Simulation summary

crystal & space group & case & theory & remark & result & lab value \\
\hline
orthorhombic PdF4 & Fdd2, #43 & vacancy on the fluorine sublattice (V_F), Wyck. 16b, frac. coords. 0.11 0.09 0.78 & r2SCAN with HSE06 band edges & - & unpaired electrons (charge 0) 1 & - \\
orthorhombic NaMgIrO4 & Imma, #74 & - & r2SCAN meta-GGA & - & electron density of states mass 9.1 m_e; effective density of conduction states at 300 K 6.9e+20 per cm³; distance to the next conduction band of its spin 0.20 eV; hole mass 1.6 m_e; hole density of states mass 7.1 m_e; effective density of valence states at 300 K 4.7e+20 per cm³ & - \\
NaNbO3/Ba0.5Pb0.5TiO3 on Ba0.5Pb0.5TiO3(001) & - & - & a dielectric-dependent hybrid + spin-orbit coupling & - & hole barrier from the first layer into the second -0.837 eV; calculated first layer's gap 3.244 eV; calculated second layer's gap 2.553 eV & - \\
rutile GeO2 & - & sheared by +4.5% between the [001] and [110] axes & r2SCAN meta-GGA & - & lowest optical phonon at the zone centre (negative if imaginary) 165.5 cm⁻¹; mean electronic relative permittivity 4.015; long-wavelength refractive index (mean over directions) 2.004 & unstrained GeO2 (P42/mnm): electronic permittivity 4.1 (in the basal plane); unstrained GeO2 (tetragonal, rutile, P42/mnm): refractive index 2.05 \\
monoclinic Li3Ca2IrO6 & C2/m, #12 & Mössbauer signal from 193Ir nuclei & r2SCAN meta-GGA & - & isomer shift against Ir metal (Ir) -0.08 mm/s & - \\
tetragonal Ag2BeSiSe4 & I-4, #82 & - & r2SCAN+rVV10 & - & formation energy -0.47 eV/atom & - \\
V2(SO4)3 & C2/c & at 300 K & r2SCAN+U & - & cubic forces at classical thermal displacements percent of harmonic 14 & - \\
Sr2Ti4O9F2 & C2/m & - & r2SCAN meta-GGA & - & mean Bader basin volume (Sr) 16.6 Å³; mean Bader basin volume (Ti) 6.9 Å³; mean Bader basin volume (O) 13.6 Å³; mean Bader basin volume (F) 13.0 Å³ & - \\
MnRu2Zn & R-3m & - & MACE-MPA-0 (machine-learned potential) & - & bulk modulus 211 GPa & - \\
trigonal Ba2Pd4InSn & P-3m1, #164 & - & r2SCAN meta-GGA & - & shear modulus 23.5 GPa; Young's modulus 61.7 GPa; Poisson ratio 0.32; density 7.45 g/cm³; hydrostatic bulk modulus 53.3 GPa; universal anisotropy index 1.4 & - \\
monoclinic BaSr(CN2)I2 & Cm, #8 & - & r2SCAN+rVV10 & - & electron effective mass 0.84 m_e & - \\
TiRuSi & Pnma & holes & r2SCAN + spin-orbit coupling & The undoped crystal's own electrons and holes change the coefficient by 10 μV/K or more up to 10²¹ per cm³ at 300 K, up to 10²¹ at 600 K and up to 10²¹ at 900 K, and the second set's often at heavier doping and lower temperature too. Those values, of which some even have their sign reversed, hang on the overlap, and on giving electrons and holes the same relaxation time. HSE06 gives these bands no gap & Seebeck coefficient at 600 K (doping 1e+18 per cm³) -30 μV/K; Seebeck coefficient at 600 K (doping 1e+19 per cm³) -30 μV/K; Seebeck coefficient at 600 K (doping 1e+20 per cm³) -26 μV/K; Seebeck coefficient at 600 K (doping 1e+21 per cm³) 16 μV/K & - \\
triclinic C12H9ClN2O2Ru & P-1, #2 & - & r2SCAN+rVV10 & - & electrons per atom (filled shells, N 2p) 3.5; band centre from the valence band top (filled shells, N 2p) -5.13 eV; electrons per atom (filled shells, H 1s) 0.7; band centre from the valence band top (filled shells, H 1s) -5.61 eV; electrons per atom (filled shells, Ru 4d) 6.9; band centre from the valence band top (filled shells, Ru 4d) -2.09 eV & - \\
Al4Te3S & Cm & - & HSE06+D3(BJ) & - & bulk modulus 31 GPa & - \\
hexagonal Ca2NI & P6_3/mmc, #194 & strontium-for-calcium substitution (Sr_Ca), 1-in-16 replacement & DFT-LDA & doubtful: it includes the strain energy of another functional's geometry & substitution energy 0.38 eV & - \\
tetragonal TiNb4Ir5 & P4/mmm, #123 & - & r2SCAN meta-GGA & - & unscreened plasma energy of free electrons 6.30 eV; least unscreened plasma energy over polarisations 5.27 eV; lowest plasmon 13.27 eV; sunlight absorbed by an opaque piece 38 %; daylight through a 10 nm film 13 %; width of hyperbolic range 0.00 eV & - \\
film of GaSb (100) (F-43m) on CdSe (100) (F-43m), lattice match 3 & - & - & r2SCAN+rVV10 & - & shortest distance across 2.56 Å & - \\
In2Se2S & I41md & electrons & r2SCAN + spin-orbit coupling & - & Seebeck coefficient at 300 K (doping 1e+18 per cm³) -317 μV/K; Seebeck coefficient at 300 K (doping 1e+19 per cm³) -139 μV/K; Seebeck coefficient at 300 K (doping 1e+20 per cm³) -39 μV/K & - \\
orthorhombic CdC10N2H8I2 & Cmmm, #65 & - & r2SCAN + spin-orbit coupling & - & undoped Seebeck coefficient with scattering by density of states (900 K) 977 μV/K & - \\
MnHfN2 & P3m1 & - & r2SCAN meta-GGA & - & shear modulus 81 GPa; Young's modulus 211 GPa & - \\
trigonal ScZrCdB3 & P-3m1, #164 & - & r2SCAN meta-GGA & - & shear modulus 83 GPa; Young's modulus 206 GPa & - \\
cubic Mn2NbSi & Fm-3m, #225 & - & r2SCAN meta-GGA & - & states at the Fermi level 0.34 per eV per atom & - \\
monoclinic LaAs2 & Cc, #9 & - & r2SCAN meta-GGA & - & electron mass (at 11° from the normal to the ab plane) 0.46 m_e; electron mass (at 11° from a) 0.51 m_e; electron mass (along b) 1.0 m_e & - \\
cubic Rb4PbU3S12 & Im-3m, #229 & - & r2SCAN+rVV10 & - & mean Bader basin volume (Rb) 28.3 Å³; mean Bader basin volume (Pb) 21.7 Å³; mean Bader basin volume (U) 17.4 Å³; mean Bader basin volume (S) 31.5 Å³ & - \\
Zn2TeS & Cm & - & r2SCAN meta-GGA & - & mean on site force constant (Zn) 94 N/m; mean on site force constant (Te) 137 N/m; mean on site force constant (S) 131 N/m & - \\
tetragonal Y2Ni4GeP3 & P4mm, #99 & - & r2SCAN meta-GGA & - & colour CIELAB (L*) 73; colour CIELAB (a*) 1; colour CIELAB (b*) 3; colour CIELAB (C*) 3 & - \\
Ba2HgO3 & R-3m & - & DFT (PBEsol) & doubtful: two programs disagree under PBEsol & electron effective mass 0.73 m_e & - \\
trigonal LiMnCrF6 & P-31c, #163 & - & HSE06 hybrid DFT & - & calculated least direct gap 5.00 eV & - \\
monoclinic RbSrHgBr5 & C2/c, #15 & - & r2SCAN+rVV10 & - & energy above hull 69 meV/atom; cohesive energy 2.93 eV/atom; density 4.25 g/cm³; formation energy with spin-orbit coupling -1.565 eV/atom & - \\
orthorhombic Nb5Cr & Cmmm, #65 & biaxial ε∥ = +2%, (001) plane & SevenNet-l3i5 (machine-learned potential) & - & energy relative to the unstrained cell 6.781 meV/atom; mean in-plane stress, positive in tension 3.083 GPa & - \\
monoclinic PbMg2Zn2SeTe4 & Cm, #8 & - & PET-OMat-S+D3(BJ) (machine-learned potential) & - & volume 30.2 Å³/atom & - \\
monoclinic Cu2HgGeTeS3 & Cm, #8 & - & r2SCAN meta-GGA & - & magnetic moment 0.00 μB/atom & - \\